Task: estimate the HSE06 result for ZnInGaO4 (R3m).
Answer: theoretical VBM–CBM gap 3.0 eV
Experiment gives ZnInGaO4 (R-3m) a band gap of 3.27 eV (powder, optical gap).

Q: What does r²SCAN give for L12 Ag3Au (Pm-3m)?
A: The unscreened Drude plasma frequency ħω_p is 8.52 eV, the −ε1/ε2 at 633 nm is 9.4, the solar absorptivity of the opaque material is 12 %, the fraction of daylight transmitted by a 10-nm-thick film is 58 % and the absorptive part ε2 of the interband dielectric function averaged from 800 to 2500 nm is 15.

Q: What does r²SCAN give for the BaCaCuO3 (11-1) surface (C2/m) (outermost layer Ca, subsurface 2 O)?
A: The local magnetic moment of the topmost Cu atoms is 0.29 μ_B.

Task: estimate the r2SCAN+rVV10 result for amorphous Hf0.46Si0.39La0.15O1.925 (remark: a learned potential made the glass; this method failed its lab check; its conductivities tend to be low).
Answer: kAF (T = 300 K) 0.598 W/m-K and thermal diffusivity (300 K) 0.281 mm²/s

Q: What does SCAN+rVV10 give for Ag4Cd2SnPbTe8 (Amm2) (remark: doubtful: it includes the strain energy of another functional's geometry)?
A: The formation enthalpy is -0.1 eV per atom.

Q: What does PET-OMAD-S (machine-learned potential) give for BaSrMg4Ag6 (P6/mmm) ((10-10) in-plane biaxial strain of +4.5%)?
A: The atomic volume is 24 Å³ per atom.

Task: estimate the r²SCAN result for Pd4InSb (Pnma).
Answer: free-carrier plasma frequency 3.86 eV, RMS Fermi velocity 6.21 ×10⁵ m/s, product of resistivity and mean free path 21.8 ×10⁻¹⁶ Ω m², lowest Drude plasma frequency 3.41 eV, maximum plasma frequency 4.22 eV and resistivity–mean free path product along the best axis 17.7 ×10⁻¹⁶ Ω m²

Q: What does r2SCAN+U give for K3CaNi2F9 (P-3m1)?
A: The Ni NQCC (absolute value) is 0.177 MHz and the frequency of the uppermost Ni NQR line is 0.089 MHz.

Task: estimate the r²SCAN result for MgPtCu4 (F-43m).
Answer: shear modulus 56.3 GPa, Young's modulus 150 GPa, Poisson's coefficient ν 0.33, D_calc 10 g/cm³, K 150 GPa and universal anisotropy index A^U 0.06

Task: estimate the PBEsol result for TiSiC2 (P6_3mc) (+0.75% [11-20] uniaxial strain) (remark: doubtful).
Answer: electron band mass 0.66 m₀

Q: What does PBEsol give for Nb3B4 (Immm) (+4.5% shear deformation between [010] and [001])?
A: The lowest optical phonon frequency at Γ (imaginary shown as negative) is 199.4 cm^-1.

Q: What does r²SCAN give for Sr3Zn2Al3 (Cmcm)?
A: The 3d orbital population per Zn atom (occupied states) is 10, the band center ε_3d − EF of occupied Zn states is -7.38 eV, the 3p orbital population per Al atom (occupied states) is 3.1 and the band center ε_3p − EF of occupied Al states is -1.81 eV.

Task: estimate the r2SCAN+rVV10 with HSE06 band edges result for an aluminum vacancy in defect chalcopyrite zinc aluminum telluride (2b site (0, 0, 0.5), under growth conditions most favorable to the defect) (remark: further charges may be stable).
Answer: defect formation energy with EF halfway between the VBM and CBM 1.45 eV

Task: estimate the r2SCAN+rVV10 result for tungsten(VI) oxytetrachloride (WOCl4) (I4) (T = 300 K).
Answer: ω at 50% κph accumulation 52 cm^-1 and ω at 90% κph accumulation 373 cm^-1

Q: What does r2SCAN+rVV10 give for KLiHg2Br6 (R-3)?
A: The average Bader charge of K is 0.84 e, the average Bader charge of Li is 0.91 e, the average Bader charge of Hg is 0.71 e and the average Bader charge of Br is -0.53 e.

Q: What does r²SCAN give for Ag3In2(PO4)3 (C2/c)?
A: The shear modulus is 37.2 GPa, the Young's modulus is 99.1 GPa, the Poisson's coefficient ν is 0.33, the D_calc is 5.64 g/cm³, the K is 95.2 GPa and the universal anisotropy index A^U is 0.55.

Q: What does r2SCAN+rVV10 give for Al2Te5 (C2/m)?
A: The phonon cutoff frequency is 389 cm^-1, the average phonon frequency is 145 cm^-1, the Debye temperature from the first moment of the phonon density of states is 278 K, the max. phononic bandgap width is 82 cm^-1, the zero-point energy is 27.0 meV/atom and the specific heat at constant volume at 298 K is 0.238 kJ/(kg K).

Q: What does r²SCAN give for the Mo3Pt–amorphous Al2O3 interface (remark: a learned potential made the glass)?
A: The Φm of the separated electrode is 4.19 eV and the unrelaxed interfacial separation energy per unit area is 2.20 J m-2.

Q: What does r2SCAN+rVV10 with HSE06 band edges give for tetragonal CuInTe2(110) on orthorhombic PbO(100)?
A: The valence band discontinuity ΔEv (positive if higher in CuInTe2) is 0.54 eV and the conduction band discontinuity ΔEc (positive if higher in CuInTe2) is -1.53 eV.

Q: What does r²SCAN give for Al3Si2O7(OH)3 (P-1)?
A: The avg. Bader vol. (Al) is 3.2 Å^3, the avg. Bader vol. (H) is 1.3 Å^3, the avg. Bader vol. (Si) is 2.8 Å^3 and the avg. Bader vol. (O) is 13.5 Å^3.

Q: What does r²SCAN give for Pt2AuGa (P4/mmm)?
A: The DOS at the Fermi level (SOC included) is 0.14 per eV per atom.

Task: estimate the r2SCAN+SOC result for valence-band holes in Mg6SnO8 (Fm-3m).
Answer: thermoelectric power at 900 K and a carrier density of 1e+18 cm⁻³ 841 μV K⁻¹, thermoelectric power at 900 K and a carrier density of 1e+19 cm⁻³ 642 μV K⁻¹, thermoelectric power at 900 K and a carrier density of 1e+20 cm⁻³ 444 μV K⁻¹ and thermoelectric power at 900 K and a carrier density of 1e+21 cm⁻³ 246 μV K⁻¹

Task: estimate the HSE06 result for K2Au2TiSe4 (C222) (same cell size and shape as K2Ag2TiSe4).
Answer: strong-absorption onset (α = 10 μm⁻¹) 2.667 eV, reflectivity R(λ = 589 nm) 21.97 %, optical constant n at 589 nm 2.764, optical extinction coefficient at a wavelength of 589 nm 0.005, optical constant n at 193 nm 1.859 and optical extinction coefficient at a wavelength of 193 nm 1.200

Task: estimate the r²SCAN result for Ag3PbP7 (P2_1/m).
Answer: shear modulus 29 GPa and Young's modulus 71 GPa